Computed values

As measured, Fe2MnSi (Fm-3m) has an ordered moment of 2.3 μB (L2_1 full Heusler, for Mn, neutron diffraction). We ran HSE06 hybrid DFT on Fe2MnSi (space group Fm-3m) and found that its Fe spin moment is 2.64 Bohr magnetons and its Mn spin moment is 3.78 Bohr magnetons.